crystal	symmetry	system	theory	result	experiment
Ni3Pd	I4/mmm	-	r2SCAN	largest atomic moment 0.88 μB; magnetisation 0.67 T; size of the spin polarisation at Fermi level 78 %; lead of parallel spins over the best other order 85 meV per magnetic atom	Ni0.75Pd0.25 (alloy, Fm-3m): saturation moment per atom 0.59 μB
barium hydrosulfide	P-3m1, trigonal	-	r2SCAN+rVV10	net magnetic moment 0.00 μB/atom	-
AuSbTe	C2/c, monoclinic	-	HSE06 with spin–orbit coupling	undoped carriers of each sign (300 K) 1.8e+16 per cm³; undoped carriers of each sign (600 K) 2.7e+18 per cm³; undoped carriers of each sign (900 K) 1.9e+19 per cm³	-
Hf6Zr3N	R-3m	-	r2SCAN+rVV10	formation energy -0.43 eV/atom	-
Hf2TaB6	P6/mmm	(30-32) surface	r2SCAN	surface energy 2.61 J/m2	-
ScTe$_4$	P4/mcc, tetragonal	-	HSE06	computed band gap with spin-orbit coupling 0.00 eV	-
CaYGaGe	Amm2, orthorhombic	-	r2SCAN	elastic constant (C11) 133 GPa; elastic constant (C12) 35.8 GPa; elastic constant (C13) 29.3 GPa; elastic constant (C22) 109 GPa; elastic constant (C23) 37.2 GPa; elastic constant (C33) 118 GPa	-
Rb2KPaF8	I-4m2	-	r2SCAN	energy above hull 3 meV/atom; cohesive energy 4.96 eV/atom; density 4.39 g/cm³; formation energy with spin-orbit coupling -3.657 eV/atom	-
Li$_2$AgNpS$_4$	P2/m, monoclinic	-	r2SCAN	formation energy -1.25 eV/atom	-
Zr$_3$Au$_2$Al	Fd-3m, cubic	-	r2SCAN	colour CIELAB (L*) 78; colour CIELAB (b*) 9; colour CIELAB (C*) 9	-
Bi2PdO4	Pbca	-	r2SCAN	mean Bader charge (Bi) 1.86 e; mean Bader charge (Pd) 0.84 e; mean Bader charge (O) -1.14 e	-
RbAlThSe4	P21/m	-	r2SCAN+rVV10	mean Bader charge (Rb) 0.83 e; mean Bader charge (Al) 2.23 e; mean Bader charge (Th) 2.27 e; mean Bader charge (Se) -1.33 e	-